LaPtAu2 [C2/c] by DFT (r2SCAN) → theoretical energy band gap 0.00 eV
ScTe [Fm$\bar{3}$m] by DFT (r2SCAN) → theoretical energy band gap 0.00 eV
BaCuO$_{5}$Sm$_{2}$ [Pnma] by hybrid DFT (HSE06) (remark: 4f levels left out) → theoretical energy band gap 3.72 eV
CdHg$_{2}$S$_{3}$ [Cmc2$_{1}$], (100)-oriented surface, 12.4 Å slab by hybrid DFT (HSE06) → theoretical energy band gap 1.95 eV
Ga$_{3}$Ni$_{2}$Sc$_{6}$Sn [I4mm] by hybrid DFT (HSE06) → theoretical energy band gap 0.00 eV
LaN$_{3}$Zn$_{3}$ [P6$_{3}$/mmc] by DD-RSH-CAM with spin-orbit coupling → theoretical energy band gap 2.03 eV
Ta2TiSi2C5 [P3m1], P3m1 order with 10% unlike pairs by hybrid DFT (HSE06) → theoretical energy band gap 0.00 eV
ordered Hf$_{1.5}$Zr$_{0.5}$Zn [P4/mmm] by DFT (r2SCAN) → theoretical energy band gap 0.00 eV
F$_{7}$Tl$_{2}$U [C2/c] by hybrid DFT (HSE06) → theoretical energy band gap 3.66 eV
Ce2O3 [P-3m1] by r2SCAN0 → theoretical energy band gap 4.05 eV; vs measured: band gap = 2.4 eV (optical measurement)
Pd$_{5}$SeY [P4/mmm], +3% uniaxial deformation along [001], cell otherwise fixed by hybrid DFT (HSE06) → theoretical energy band gap 0.00 eV
ordered CuGaTe$_{1.5}$Se$_{0.5}$ [C2] by r2SCAN+rVV10 → theoretical energy band gap 0.69 eV
AgBr$_{8}$Pu$_{2}$Rb [P2/m] by hybrid DFT (HSE06) → theoretical energy band gap 3.04 eV
Cs2AuBi [Cmcm], -1.5% biaxial strain in the (100) plane by GAM → theoretical energy band gap 0.70 eV
BaPdSi [P2$_{1}$/c] by hybrid DFT (HSE06) → theoretical energy band gap 0.00 eV
Heusler AlTiZr$_{2}$, (110)-oriented surface, 9.5 Å slab by HSEsol → theoretical energy band gap 0.00 eV
Bi$_{2}$Ca$_{3}$Te$_{6}$ [R$\bar{3}$m] by hybrid DFT (HSE06) → theoretical energy band gap 1.35 eV
BrClIK$_{3}$ [P2$_{1}$/m] by r2SCAN+rVV10 → theoretical energy band gap 4.62 eV
ordered In$_{0.8}$Al$_{0.2}$Sb$_{0.6}$P$_{0.4}$ [Cm], +1% (001) biaxial strain by Hartree-Fock (remark: doubtful: the k-mesh, or the interpolation on it, may be too coarse) → theoretical energy band gap 5.88 eV
ordered Ba$_{0.5}$Sr$_{0.5}$TlI$_{3}$ [R3], +3% axial strain in the [0001] direction by hybrid DFT (HSE06) → theoretical energy band gap 4.19 eV
HPaSTe [R3m] by r2SCAN+rVV10 → theoretical energy band gap 1.08 eV
Cs2TiH4F10 [P21/c] by hybrid DFT (HSE06) → theoretical energy band gap 7.14 eV
Mg$_{3}$S$_{2}$Se [Cc] by PBE0 → theoretical energy band gap 4.74 eV
BF$_{7}$S [F23] by hybrid DFT (HSE06) → theoretical energy band gap 7.15 eV